compound & space group & case & theory & remark & result & measured \\
\hline
ZnRh₂Ta & I4/mmm, tetragonal & - & DFT-r2SCAN & - & intensity reflection coefficient at 450 nm 48 %; intensity reflection coefficient at 550 nm 42 %; intensity reflection coefficient at 633 nm 45 %; intensity reflection coefficient at 650 nm 46 % & - \\
P42/nmc ZrO2(100) on Cmcm InBr(110) & - & - & r²SCAN+rVV10 & - & work of separation (WoS) 0.96 J m-2; smallest cross-interface atomic separation 2.21 angstrom; interface dipole (ID) -0.64 eV & - \\
K₂MnC₂O₆ & R3̄m, rhombohedral & - & DFT-HSE06 & - & calculated bandgap energy 5.32 eV & - \\
C₈H₁₂FN₇O₃ & P1̄, triclinic & - & r²SCAN+rVV10 & - & Vzz(F) 28.5 ×10²¹ V/m²; F quadrupolar asymmetry parameter ηQ 0.07 & - \\
Pr₃Rb₃P₄S₁₆ & P1̄, triclinic & - & r²SCAN+rVV10 & - & ΔEf -1.27 eV/atom & - \\
ordered Cu₂Hg₀.₆Zn₀.₄SnS₄ & C2, monoclinic & - & DFT-r2SCAN & - & me* (28° from a*) 0.061 m0; electron effective mass along b 0.075 m0; effective mass of electrons at an angle of 2° to [101̄] 0.078 m0 & - \\
C₆H₆Br₂Cl₂CuN₄ & C2/c, monoclinic & - & r²SCAN+rVV10 shifted to the HSE06 gap & - & refractive index at 589 nm for light polarized at 5° to b 1.81; principal index of refraction at λ = 589 nm with vibration direction 10° from c 1.81; refractive index at 589 nm nearly parallel to a* 1.99 & - \\
ZnHfMg(1 0 0) & P4/nmm, tetragonal & 4.8 Å thick film & rev-vdW-DF2 & doubtful: it includes the strain energy of another functional's geometry & surface energy γ 1.45 J m-2 & - \\
Al₂K₃As₃ & P2₁/m, monoclinic & point defect Ge_{As}, 2e site, x = 0.31, y = 0.25, z = 0.47, in the growth limit that most favours the defect & r²SCAN+rVV10 with HSE06 band edges & - & formation energy E_f of the defect with charge +3 for a Fermi level at the top of the valence band 1.29 eV; formation energy E_f of the defect with charge +2 for a Fermi level at the top of the valence band 1.09 eV; formation energy E_f of the defect with charge +1 for a Fermi level at the top of the valence band 0.67 eV; formation energy E_f of the defect with charge 0 for a Fermi level at the top of the valence band 0.78 eV; formation energy E_f of the defect with charge -1 for a Fermi level at the top of the valence band 1.38 eV & - \\
Ta3VS6 & P6322 & - & DFT-r2SCAN & - & average volume per atom 17.6 Å3/atom & - \\
Y₃La₅S₈ & R3̄m, rhombohedral & - & DFT-r2SCAN & - & 400–700 nm absorption cross section per volume of a sphere in water in the small-particle limit 55 μm²/μm³; 700–1350 nm absorption cross section per volume of a sphere in water in the small-particle limit 6.6 μm²/μm³ & - \\
C₁₀H₁₄O₄Pt & P1̄, triclinic & pressurized to 2 GPa & rVV10 & - & average volume per atom 8.3 Å3/atom & C10H14O4Pt (P-1) at ambient pressure: volume = 9.54 Å³/atom (200 K, diffraction) \\
Ni3Se8 & R-3 & - & DFT-PBEsol & - & total magnetic moment per atom 0.00 μ_B/atom & - \\
T′-CuNd₂O₄ & - & - & SCAN & in its own antiferromagnetic order; 4f moments left out & total magnetic moment per atom 0.00 μ_B/atom & - \\
amorphous Ti–Ta–O (24 at.% Ti, 8 at.% Ta and 68 at.% O) & - & - & r²SCAN+rVV10 & a learned potential made the glass & cv (harmonic, 500 K) 0.593 J/g·K; cv (harmonic, 600 K) 0.616 J/g·K & - \\
B27 TiSi & - & under +3% shear between [010] and [001] & DFT-PBEsol & - & D(E) averaged from about 0.2 eV below to about 0.2 eV above EF 0.301 states/eV per atom; E(ε) − E(0) 4.035 meV/atom; shearing stress 2.957 GPa & - \\